When chalcopyrite Ga2PAs (I-42d) is calculated with LDA, the volume is 20.8 Å^3/atom.
We ran r2SCAN on Mo3Ag (Pm-3n) and found that its wavenumber of the lowest-lying optical phonon at the Brillouin zone centre (negative if imaginary) is 101.1 cm^-1.
When orthorhombic CaTa2O4 (Pmc21) is calculated with r2SCAN, the net magnetization is 0.00 μ_B/atom.
When monoclinic Y2GeSiO7 (Cm) is calculated with PBEsol, the static ε_r is 10.1.
When B1 LaS (-2.4% (001) biaxial strain) is calculated with r2SCAN, the wavenumber of the lowest-lying optical phonon at the Brillouin zone centre (negative if imaginary) is 251.3 cm^-1, the phonon-limited basal-plane resistivity at 300 K is 14.63 μΩ-cm, the phonon-induced electrical resistivity in the c direction at 300 K is 18.20 μΩ-cm, the EPC constant λ is 0.418 and the electron MFP at 300 K is 7.420 nm. In the lab, unstrained LaS (Fm-3m) shows a resistivity of 25 μΩ cm (295 K).
When a 2D form of rhombohedral Sb2Se2Te (R3m) (2-layer) is calculated with PET-MAD-S 1.6+D3(BJ) (machine-learned potential), the cleaving energy is 0.38 J/m2.
When a 2D form of monoclinic Pb4SSe2Te (Cm) (1 monolayer) is calculated with rev-vdW-DF2, the cleaving energy is 0.43 J/m2.
We ran PET-OMAD-S (machine-learned potential) on rock-salt AlSb and found that its volume is 23.0 Å^3/atom. In experiments on AlSb (F-43m), the volume is 28.86 Å³/atom (diffraction).
We ran HSE06 on orthorhombic TlWSe2Cl (Pca21) and found that its calculated smallest direct band-gap energy E_g,dir is 2.02 eV.
When hexagonal Li2NbAgB4 (P-6m2) is calculated with r2SCAN+rVV10, the formation energy is -0.46 eV atom⁻¹.
When rock-salt BaO is calculated with HSEsol, the volume is 20.5 Å^3/atom.
We ran optB86b-vdW on rhombohedral PbHgO2 (R-3m) and found that its crystallographic density D_x is 8.79 g/cm^3 and its ΔE vs. competing phases is 36 meV/atom.
We ran r2SCAN on monoclinic MnPdO2 (C2/m) and found that its formation energy is -1.43 eV atom⁻¹.
When trigonal Rb2BaS2 (P-3m1) is calculated with r2SCAN, the volume is 35.5 Å^3/atom.
When tetragonal CsCd4As3 (P4/mmm) is calculated with evGW0, the calculated band gap E_g is 0.74 eV.
We ran PBE on Bi at the Si position in tetragonal GeSiS4 (I-4) (on 1 of 5 sublattice sites) and found that its a-axis lattice constant is 5.809 Å, its cell parameter along the c axis is 9.134 Å, its ⟨d⟩ from the doped site to its 4 NNs is 2.612 Å and its lattice volume change on a per-atom basis is 5.489 %.
When orthorhombic TmZn3 (Pnma) is calculated with r2SCAN, the crystallographic density D_x is 8.70 g/cm^3, the ΔE vs. competing phases is -10 meV/atom and the total density of states (TDOS) at E_F is 0.41 per eV per atom.
We ran r2SCAN+rVV10 on orthorhombic Mn2InO4 (Imma) and found that its volume is 11.9 Å^3/atom.
When cubic AlP3N4 (P-43m) is calculated with vdW-DF, the volume is 12.9 Å^3/atom.
When orthorhombic BeSiN2 (Pmc21) is calculated with r2SCAN, the elastic bulk modulus is 242 GPa, the shear modulus is 189 GPa and the Young's modulus is 450 GPa.
We ran r2SCAN on orthorhombic PbPtO2 (Imma) and found that its crystallographic density D_x is 11.69 g/cm^3, its ΔE vs. competing phases is 10 meV/atom and its cohesive energy per atom is 4.45 eV atom⁻¹.
We ran r2SCAN on tetragonal LaNiGe2Si (I4mm) and found that its crystallographic density D_x is 6.79 g/cm^3, its ΔE vs. competing phases is 42 meV/atom, its cohesive energy per atom is 4.84 eV atom⁻¹ and its total density of states (TDOS) at E_F is 0.22 per eV per atom.
When SrCrTeF (P4/nmm) is calculated with r2SCAN, the volume is 21.9 Å^3/atom.
We ran rSCAN on trigonal Al3P2Sb (P3m1) and found that its calculated E_g^dir is 1.112 eV.
When HAsO2 (Iba2) is calculated with r2SCAN+rVV10, the STH binding energy is 0.27 eV and the single-particle level of the hole polaron measured from the VBM is 1.53 eV.
We ran HSE06 on orthorhombic In2SeS (Pmma) and found that its calculated smallest direct band-gap energy E_g,dir is 1.80 eV.
When tetragonal Ba3CaLa8Se16 (P-4) is calculated with r2SCAN, the optical dielectric constant is 7.51.
When trigonal GaAlNAs (P3m1) is calculated with PBEsol, the volume is 16.1 Å^3/atom.
We ran r2SCAN+rVV10 on orthorhombic CuBeI3 (C2221) and found that its compression modulus is 26 GPa.
We ran r2SCAN+rVV10 on CsSrRu4As4 (P4/mmm) and found that its ΔE vs. competing phases is -7 meV/atom and its total density of states (TDOS) at E_F is 0.38 per eV per atom.
We ran r2SCAN+rVV10 on AgMnCrO5 (C2/c) and found that its crystallographic density D_x is 5.27 g/cm^3, its ΔE vs. competing phases is 96 meV/atom, its cohesive energy per atom is 4.70 eV atom⁻¹ and its total density of states (TDOS) at E_F is 0.05 per eV per atom.
We ran r2SCAN on Fe2TiAl (Fm-3m) and found that its maximum magnetic moment on an individual atom is 0.79 μ_B and its magnitude of the spin polarization at the Fermi level is 93 %.